Simulation summary

crystal & symmetry & case & measured & theory & remark & result \\
\hline
tetragonal Ac$_2$CsO$_5$Pt & P4/mbm & - & - & r²SCAN & - & electrons per atom (filled shells, Cs 5p) 5.8; band centre from the valence band top (filled shells, Cs 5p) -7.34 eV; electrons per atom (filled shells, Pt 5d) 7.9; band centre from the valence band top (filled shells, Pt 5d) -3.11 eV; electrons per atom (filled shells, Ac 6d) 1.1; band centre from the valence band top (filled shells, Ac 6d) -2.79 eV \\
SrRuO3 & Pnma & - & shear modulus 60.1 GPa (sound velocities) & r²SCAN & - & shear modulus 77 GPa \\
cubic AgAlCuMn & F$\bar{4}$3m & - & - & r²SCAN & - & density of states within about 0.2 eV of the Fermi level 0.335 states/eV per atom; mean Fermi velocity 8.360 10⁵ m/s; spin polarisation near the Fermi level -20.97 %; largest spin moment on one atom 3.879 μB \\
trigonal HfIn$_7$Mg$_4$ & P$\bar{3}$m1 & - & - & r²SCAN & - & unscreened plasma energy of free electrons 5.91 eV; least unscreened plasma energy over polarisations 2.91 eV; lowest plasmon 11.89 eV; plasmonic quality −ε1/ε2 at 633 nm 0.92; sunlight absorbed by an opaque piece 19 %; daylight through a 10 nm film 12 % \\
monoclinic Co$_3$Lu$_2$Si$_5$ & C2/c & - & - & r²SCAN & - & bulk modulus 156 GPa \\
NaBa2ReO6 & Fm-3m & holes & - & r²SCAN with spin–orbit coupling & - & Seebeck coefficient at 900 K (doping 1e+18 per cm³) 869 μV/K; Seebeck coefficient at 900 K (doping 1e+19 per cm³) 671 μV/K; Seebeck coefficient at 900 K (doping 1e+20 per cm³) 472 μV/K; Seebeck coefficient at 900 K (doping 1e+21 per cm³) 273 μV/K \\
film of cubic TiN(100) on trigonal Li$_2$ZrF$_6$(10$\bar{1}$0) & - & - & - & r²SCAN+rVV10 & this method failed a lab check: work of separation & work of separation 0.481 J/m² \\
triclinic Sr(ClO$_4$)$_2$·4H$_2$O & P$\bar{1}$ & p-type transport & - & HSE06 with spin–orbit coupling & The holes are so heavy that they may hop rather than move in bands, which the calculation assumes & Seebeck coefficient at 300 K (doping 1e+18 per cm³) 792 μV/K; Seebeck coefficient at 300 K (doping 1e+19 per cm³) 594 μV/K; Seebeck coefficient at 300 K (doping 1e+20 per cm³) 396 μV/K; Seebeck coefficient at 300 K (doping 1e+21 per cm³) 201 μV/K \\
amorphous IGZO (In:Zn:Ga = 59:34:7) & - & - & - & r²SCAN & a learned potential made the glass & static dielectric constant 14.874 \\
monoclinic Se$_5$Sn$_5$Te & C2/m & - & - & r²SCAN+rVV10 & metallic, and in good metals electrons carry most of the heat & bulk over shear modulus 2.53; longitudinal sound speed 3.23 km/s; transverse sound speed 1.64 km/s; mean sound speed 1.84 km/s; Debye temperature 180 K; minimum lattice thermal conductivity 0.39 W/(m K) \\
Ti2GeSi3 & Pmmn & - & - & GGA-PBEsol & - & density 4.87 g/cm³; energy above competing phases 11 meV/atom; states at Fermi level 0.24 per eV per atom \\
cubic H$_6$PtRb$_2$ (110) surface & Fm$\bar{3}$m & 11.9 Å thick & - & sX-LDA & - & calculated smallest direct gap 4.232 eV \\
monoclinic Cu$_3$S$_8$Ta$_2$Tl$_3$ & C2 & point defect N$_\text{S}$, 4c (0.17, 1.0, 0.93) & - & r²SCAN+rVV10 with HSE06 band edges & further charges may be stable & zero phonon line (electron capture at charge 0) 2.19 eV; relaxation energy (electron capture at charge 0) 0.41 eV; mean phonon energy (electron capture at charge 0) 27 meV; classical barrier to nonradiative capture (electron capture at charge 0) 1.96 eV; emission peak if radiative (electron capture at charge 0) 1.78 eV; emission width at 300 K (electron capture at charge 0) 0.36 eV \\
orthorhombic Rb$_2$Te$_2$Yb & Ibam & - & - & r²SCAN+rVV10 & - & energy above hull 77 meV/atom; cohesive energy 3.16 eV/atom; density 4.46 g/cm³; formation energy with spin-orbit coupling -1.355 eV/atom \\
orthorhombic SeTe$_5$Zn$_6$ & I222 & - & - & Stillinger-Weber (force field) & doubtful: it relaxed to a cell whose proportions differ from the given one's by over 8% & volume 26.2 Å³/atom \\
orthorhombic Al$_2$CoSn & Cmcm & - & - & GGA-PBEsol & - & elastic Debye temperature 391.8 K \\